Calculated properties

At the PBEsol level, ordered Cd0.25Hg0.75Te in P-43m shows a mean linear thermal expansivity at 300 K of 5.576 ×10⁻⁶ K⁻¹, a thermodynamic Grüneisen parameter γ_th at 300 K of 0.594, a C_p at 300 K of 49.08 J/(mol K) and a third-law entropy at 298.15 K of 103.42 J/(mol K).

According to PET-OMAD-S (machine-learned potential), rock-salt lithium chloride (LiCl) in Fm-3m has a mean linear thermal expansivity at 300 K of 46.29 ×10⁻⁶ K⁻¹, a thermodynamic Grüneisen parameter γ_th at 300 K of 2.059, a C_p at 300 K of 49.90 J/(mol K) and a third-law entropy at 298.15 K of 58.22 J/(mol K). In experiments on it, the linear thermal expansion coefficient is 44.1 10⁻⁶/K (298 K), the Grüneisen parameter is 1.821 (rock salt, 295 K), the heat capacity is 47.99 J/(mol K) (298 K) and the standard entropy is 59.3 J/(mol K) (cubic, 298 K).

According to PBEsol, rock-salt TaC in Fm-3m has a mean linear thermal expansivity at 300 K of 5.168 ×10⁻⁶ K⁻¹, a thermodynamic Grüneisen parameter γ_th at 300 K of 1.925, a C_p at 300 K of 37.16 J/(mol K) and a third-law entropy at 298.15 K of 40.64 J/(mol K). As measured, it has a linear thermal expansion coefficient of 6.61 10⁻⁶/K (face-centred cubic), a heat capacity of 8.79 cal/(mol K) (298 K) and a standard entropy of 10.1 cal/(mol K) (298 K, S298 - S0, without zero-point entropy).

According to PBEsol, zinc-blende InAs in F-43m has a mean linear thermal expansivity at 300 K of 5.031 ×10⁻⁶ K⁻¹, a thermodynamic Grüneisen parameter γ_th at 300 K of 0.602, a C_p at 300 K of 47.70 J/(mol K) and a third-law entropy at 298.15 K of 78.30 J/(mol K). In the lab, it shows a linear thermal expansion coefficient of 5.3 10⁻⁶/K (zincblende), a Grüneisen parameter of 0.57 (high-temperature value, thermal expansion), a heat capacity of 47.78 J/(mol K) (cubic) and a standard entropy of 17.85 cal/(mol K) (298 K).

At the PBEsol level, bcc sodium (Na) (remark: doubtful) shows a mean linear thermal expansivity at 300 K of 64.54 ×10⁻⁶ K⁻¹, a thermodynamic Grüneisen parameter γ_th at 300 K of 1.319, a C_p at 300 K of 26.78 J/(mol K) and a third-law entropy at 298.15 K of 49.13 J/(mol K). As measured, it has a linear thermal expansion coefficient of 71 10⁻⁶/K (298 K, CRC Handbook value), a Grüneisen parameter of 1.2 (bcc), a heat capacity of 28.41 J/(mol K) (298 K) and a standard entropy of 12.2 cal/(mol K) (298 K, heat capacity integration).

At the PBE level, AlBN2 in P-4m2 shows a mean linear thermal expansivity at 300 K of 3.726 ×10⁻⁶ K⁻¹, a thermodynamic Grüneisen parameter γ_th at 300 K of 1.079, a C_p at 300 K of 52.80 J/(mol K) and a third-law entropy at 298.15 K of 30.528 J/(mol K).

At the PBEsol level, NaCl-type potassium hydride (KH) (remark: doubtful) shows a mean linear thermal expansivity at 300 K of 36.34 ×10⁻⁶ K⁻¹, a thermodynamic Grüneisen parameter γ_th at 300 K of 1.135, a C_p at 300 K of 39.18 J/(mol K) and a third-law entropy at 298.15 K of 50.46 J/(mol K). In experiments on KH (Fm-3m), the linear thermal expansion coefficient is 36 10⁻⁶/K (295 K, quoted from Handbook of Physical Quantities) and the heat capacity is 38 J/(mol K) (298 K).

At the PBEsol level, ordered Sr0.5Ca0.5S in P4/mmm shows a mean linear thermal expansivity at 300 K of 13.96 ×10⁻⁶ K⁻¹, a thermodynamic Grüneisen parameter γ_th at 300 K of 1.514, a C_p at 300 K of 47.68 J/(mol K) and a third-law entropy at 298.15 K of 62.92 J/(mol K).

At the PET-OMAD-S (machine-learned potential) level, B2 cobalt aluminide (CoAl) in Pm-3m shows a mean linear thermal expansivity at 300 K of 9.581 ×10⁻⁶ K⁻¹, a thermodynamic Grüneisen parameter γ_th at 300 K of 1.634, a C_p at 300 K of 43.46 J/(mol K) and a third-law entropy at 298.15 K of 41.66 J/(mol K). As measured, CoAl (Pm-3m) has a standard entropy of 54.4 J/(mol K) (cubic, 298 K).

At the PBEsol level, Zr3TaC4 in Pm-3m shows a mean linear thermal expansivity at 300 K of 5.874 ×10⁻⁶ K⁻¹, a thermodynamic Grüneisen parameter γ_th at 300 K of 1.806, a C_p at 300 K of 152.16 J/(mol K) and a third-law entropy at 298.15 K of 141.28 J/(mol K).

At the PET-OMAD-S (machine-learned potential) level, B2 rhodium aluminide (RhAl) (under 6 GPa) shows a mean linear thermal expansivity at 300 K of 8.589 ×10⁻⁶ K⁻¹, a thermodynamic Grüneisen parameter γ_th at 300 K of 1.952, a C_p at 300 K of 44.74 J/(mol K) and a third-law entropy at 298.15 K of 48.46 J/(mol K).

At the PET-OMAD-S (machine-learned potential) level, ordered Na0.25Li1.75Se in P-43m shows a mean linear thermal expansivity at 300 K of 25.11 ×10⁻⁶ K⁻¹, a thermodynamic Grüneisen parameter γ_th at 300 K of 1.229, a C_p at 300 K of 68.64 J/(mol K) and a third-law entropy at 298.15 K of 82.08 J/(mol K).

According to PBEsol, Pd (palladium) (under 6 GPa) has a mean linear thermal expansivity at 300 K of 8.886 ×10⁻⁶ K⁻¹, a thermodynamic Grüneisen parameter γ_th at 300 K of 2.150, a C_p at 300 K of 25.33 J/(mol K) and a third-law entropy at 298.15 K of 34.59 J/(mol K). As measured, Pd (Fm-3m) at ambient pressure has a linear thermal expansion coefficient of 11.76 10⁻⁶/K (273 to 373 K), a Grüneisen parameter of 2.23 (derived from expansion, compressibility and heat capacity) and a standard entropy of 8.9 cal/(mol K) (298 K). As measured, Pd (fcc, Fm-3m) at ambient pressure has a heat capacity of 25.8 J/(mol K) (293 K).

At the LDA level, rock-salt rubidium iodide (RbI) in Fm-3m shows a mean linear thermal expansivity at 300 K of 31.84 ×10⁻⁶ K⁻¹, a thermodynamic Grüneisen parameter γ_th at 300 K of 1.542, a C_p at 300 K of 51.64 J/(mol K) and a third-law entropy at 298.15 K of 112.86 J/(mol K). Experiment gives RbI (Fm-3m) a linear thermal expansion coefficient of 38 10⁻⁶/K (295 K, compiled room-temperature measurements), a Grüneisen parameter of 1.51 (NaCl structure, 298 K, thermal expansion data), a heat capacity of 53.2 J/(mol K) (298 K) and a standard entropy of 118.4 J/(mol K) (298 K).

According to PET-OMAD-S (machine-learned potential), CaO (calcium oxide) has a mean linear thermal expansivity at 300 K of 11.97 ×10⁻⁶ K⁻¹, a thermodynamic Grüneisen parameter γ_th at 300 K of 1.519, a C_p at 300 K of 43.10 J/(mol K) and a third-law entropy at 298.15 K of 41.26 J/(mol K). When it is measured, the linear thermal expansion coefficient is 13 10⁻⁶/K (ceramic, 298 to 673 K, 96.3% dense), the Grüneisen parameter is 1.27, the heat capacity is 42 J/(mol K) (single crystal, 298 K) and the standard entropy is 39.75 J/(mol K).

According to PBEsol, α-potassium bifluoride (KHF2) has a mean linear thermal expansivity at 300 K of 47.63 ×10⁻⁶ K⁻¹, an in-plane (⊥ c) coefficient of linear thermal expansion at 300 K of 41.90 ×10⁻⁶ K⁻¹, a linear thermal expansion coefficient parallel to the c axis at 300 K of 59.08 ×10⁻⁶ K⁻¹, a thermodynamic Grüneisen parameter γ_th at 300 K of 1.892, a C_p at 300 K of 75.68 J/(mol K) and a third-law entropy at 298.15 K of 102.56 J/(mol K). Measurements on KHF2 (I4/mcm) find a heat capacity of 76.82 J/(mol K) (tetragonal, 298 K) and a standard entropy of 104.3 J/(mol K) (298 K).

At the PBEsol level, ordered KMgSb0.75P0.25 in I4mm shows a mean linear thermal expansivity at 300 K of 22.07 ×10⁻⁶ K⁻¹, a thermodynamic Grüneisen parameter γ_th at 300 K of 1.197, a C_p at 300 K of 72.93 J/(mol K) and a third-law entropy at 298.15 K of 112.86 J/(mol K).

According to PET-OMAD-S (machine-learned potential), β-tin silicon (Si) has a mean linear thermal expansivity at 300 K of 11.35 ×10⁻⁶ K⁻¹, a thermodynamic Grüneisen parameter γ_th at 300 K of 1.540, a C_p at 300 K of 22.57 J/(mol K) and a third-law entropy at 298.15 K of 25.68 J/(mol K). In the lab, Si (Fd-3m) shows a heat capacity of 20 J/(mol K) (at STP). In the lab, Si (cubic, Fd-3m) shows a standard entropy of 4.5 cal/(mol K). In the lab, Si (diamond, Fd-3m) shows a Grüneisen parameter of 0.44. In the lab, Si (phase not stated) shows a linear thermal expansion coefficient of 2.6 10⁻⁶/K (silicon die, TMA).

At the PBEsol level, TaMo3 in Fm-3m shows a mean linear thermal expansivity at 300 K of 4.928 ×10⁻⁶ K⁻¹, a thermodynamic Grüneisen parameter γ_th at 300 K of 1.587, a C_p at 300 K of 94.84 J/(mol K) and a third-law entropy at 298.15 K of 117.48 J/(mol K).

According to PBEsol, BeTe in F-43m has a mean linear thermal expansivity at 300 K of 7.290 ×10⁻⁶ K⁻¹, a thermodynamic Grüneisen parameter γ_th at 300 K of 0.856, a C_p at 300 K of 41.28 J/(mol K) and a third-law entropy at 298.15 K of 52.86 J/(mol K). When BeTe (F-43m) is measured, the linear thermal expansion coefficient is 7.66 10⁻⁶/K (300 K, handbook value).

At the PET-OMAD-S (machine-learned potential) level, Ta2NbB6 in R-3m shows a mean linear thermal expansivity at 300 K of 7.979 ×10⁻⁶ K⁻¹, a thermodynamic Grüneisen parameter γ_th at 300 K of 2.054, a C_p at 300 K of 152.46 J/(mol K) and a third-law entropy at 298.15 K of 137.34 J/(mol K).

According to PBEsol, ordered Sn0.25Si0.75 in P-4m2 has a mean linear thermal expansivity at 300 K of 3.441 ×10⁻⁶ K⁻¹, a thermodynamic Grüneisen parameter γ_th at 300 K of 0.513, a C_p at 300 K of 21.36 J/(mol K) and a third-law entropy at 298.15 K of 25.50 J/(mol K).

At the PET-OMAD-S (machine-learned potential) level, CaCd in R-3m shows a mean linear thermal expansivity at 300 K of 20.06 ×10⁻⁶ K⁻¹, a thermodynamic Grüneisen parameter γ_th at 300 K of 1.444, a C_p at 300 K of 49.80 J/(mol K) and a third-law entropy at 298.15 K of 88.92 J/(mol K).

At the PBEsol level, antifluorite sodium sulfide (Na2S) in Fm-3m shows a mean linear thermal expansivity at 300 K of 25.73 ×10⁻⁶ K⁻¹, a thermodynamic Grüneisen parameter γ_th at 300 K of 1.342, a C_p at 300 K of 72.72 J/(mol K) and a third-law entropy at 298.15 K of 95.73 J/(mol K). Measurements on it find a heat capacity of 79.45 J/(mol K) (298 K) and a standard entropy of 96 J/(mol K).

According to PET-OMAD-S (machine-learned potential), Pt (platinum) has a mean linear thermal expansivity at 300 K of 9.483 ×10⁻⁶ K⁻¹, a thermodynamic Grüneisen parameter γ_th at 300 K of 2.802, a C_p at 300 K of 24.75 J/(mol K) and a third-law entropy at 298.15 K of 40.35 J/(mol K). In the lab, it shows a linear thermal expansion coefficient of 9 10⁻⁶/K (face-centered cubic), a Grüneisen parameter of 2.54 (fcc), a heat capacity of 25.4 J/(mol K) (face centered cubic, 298 K) and a standard entropy of 41.63 J/(mol K) (298.15 K).

At the PET-OMAD-S (machine-learned potential) level, Sr6SnPbO2 in Fm-3m shows a mean linear thermal expansivity at 300 K of 17.98 ×10⁻⁶ K⁻¹, a thermodynamic Grüneisen parameter γ_th at 300 K of 1.645, a C_p at 300 K of 244.3 J/(mol K) and a third-law entropy at 298.15 K of 403.7 J/(mol K).

At the PBE level, NaI (sodium iodide) in Fm-3m shows a mean linear thermal expansivity at 300 K of 47.30 ×10⁻⁶ K⁻¹, a thermodynamic Grüneisen parameter γ_th at 300 K of 1.882, a C_p at 300 K of 53.00 J/(mol K) and a third-law entropy at 298.15 K of 100.22 J/(mol K). Measurements on it find a linear thermal expansion coefficient of 48 10⁻⁶/K (NaCl type), a Grüneisen parameter of 1.74, a heat capacity of 52.1 J/(mol K) (298.15 K, evaluated compilation) and a standard entropy of 98.5 J/(mol K) (298 K).

At the LDA level, KCl (potassium chloride) shows a mean linear thermal expansivity at 300 K of 29.43 ×10⁻⁶ K⁻¹, a thermodynamic Grüneisen parameter γ_th at 300 K of 1.519, a C_p at 300 K of 50.16 J/(mol K) and a third-law entropy at 298.15 K of 77.94 J/(mol K). In the lab, it shows a linear thermal expansion coefficient of 36 10⁻⁶/K (sylvite), a Grüneisen parameter of 1.54 (298 K, from expansion), a heat capacity of 51.3 J/(mol K) (298 K) and a standard entropy of 83 J/(mol K) (298 K).

According to PBEsol, YZrB4 in Pmmm has a mean linear thermal expansivity at 300 K of 5.386 ×10⁻⁶ K⁻¹, a thermodynamic Grüneisen parameter γ_th at 300 K of 1.301, a C_p at 300 K of 102.54 J/(mol K) and a third-law entropy at 298.15 K of 79.74 J/(mol K).

According to PET-OMAD-S (machine-learned potential), ordered Cs1.5Rb0.5PdC2 in Cm has a mean linear thermal expansivity at 300 K of 18.23 ×10⁻⁶ K⁻¹, a thermodynamic Grüneisen parameter γ_th at 300 K of 1.015, a C_p at 300 K of 107.95 J/(mol K) and a third-law entropy at 298.15 K of 193.65 J/(mol K).

According to PET-OMAD-S (machine-learned potential), ordered Cs0.25K0.75Cl in Pm-3m has a mean linear thermal expansivity at 300 K of 37.81 ×10⁻⁶ K⁻¹, a thermodynamic Grüneisen parameter γ_th at 300 K of 1.630, a C_p at 300 K of 51.64 J/(mol K) and a third-law entropy at 298.15 K of 94.12 J/(mol K).

According to PET-OMAD-S (machine-learned potential), RuIr3 in Pm-3m has a mean linear thermal expansivity at 300 K of 6.463 ×10⁻⁶ K⁻¹, a thermodynamic Grüneisen parameter γ_th at 300 K of 2.544, a C_p at 300 K of 96.36 J/(mol K) and a third-law entropy at 298.15 K of 131.56 J/(mol K).